Simulation summary

crystal  symmetry  system  method  result  measured
SrPt$_{5}$Ga$_{3}$  Cmcm  -  r²SCAN  imaginary dielectric function ε$_{2}$ (interband only) at 0.5 eV 74; imaginary dielectric function ε$_{2}$ (interband only) at 0.75 eV 58; imaginary dielectric function ε$_{2}$ (interband only) at 1 eV 46; imaginary dielectric function ε$_{2}$ (interband only) at 1.25 eV 27; imaginary dielectric function ε$_{2}$ (interband only) at 1.5 eV 20; imaginary dielectric function ε$_{2}$ (interband only) at 2 eV 18  -
cotunnite-type ZrO$_{2}$  -  -  r²SCAN  a-axis length 5.577 Å; cell length b 3.350 Å; lattice parameter c 6.496 Å; D$_{calc}$ 6.744 g cm⁻³; mean nearest-neighbour distance 2.151 Å; shortest distance between zirconium and a neighbouring atom 2.145 Å  ZrO2 (baddeleyite, P21/c): density 5.69 g/cm³
Sr$_{2}$InTaO$_{6}$  Fm$\bar{3}$m  -  GW (G0W0 from r2SCAN)  theoretical electronic band gap 6.12 eV  Sr2InTaO6 (P21/c): band gap 3.84 eV (powder, diffuse reflectance)
YInO$_{3}$  P6$_{3}$/mmc  -  r²SCAN  Y 4d PDOS per atom integrated over occupied states 1.1; mean energy of the filled yttrium 4d states measured from the valence band edge -2.07 eV; In 5s PDOS per atom integrated over occupied states 0.6; mean energy of the filled indium 5s states measured from the valence band edge -4.60 eV; In 5p PDOS per atom integrated over occupied states 0.8; mean energy of the filled indium 5p states measured from the valence band edge -2.78 eV  -
Cu2HgGeTe2Se2  C2  Cu vacancy, in the growth that favours it most  r2SCAN+rVV10 with HSE06 band edges  E$_{form}$ (E$_{F}$ at midgap) 0.18 eV  -
orange HgI$_{2}$  I4$_{1}$/amd  -  r2SCAN+rVV10  E above hull 0.0 meV/atom; cohesive energy per atom 1.54 eV atom⁻¹; D$_{calc}$ 6.25 g cm⁻³; energy of formation including the spin-orbit interaction -0.328 eV atom⁻¹  HgI2 (P42/nmc): cohesive energy 91.1 kcal/mol (298 K); HgI2 (α (red, tetragonal), P42/nmc): density 6.3 g/cm³; HgI2 (β (yellow, monoclinic)): formation enthalpy -102.9 kJ/mol (298.15 K)
CeRhNiSnSb  P4/nmm  -  PET-OMat-S (machine-learned potential)  isotropic shear modulus μ (Hill approximation) 36.43 GPa; isotropic Young's modulus in the Voigt–Reuss–Hill (VRH) scheme 97.52 GPa; elastic modulus C$_{11}$ 142.5 GPa; elastic modulus C$_{12}$ 56.79 GPa; elastic modulus C$_{13}$ 94.07 GPa; elastic modulus C$_{33}$ 142.4 GPa  -
Ba2MnCl6  P21/c  -  HSE  theoretical electronic band gap 5.17 eV  -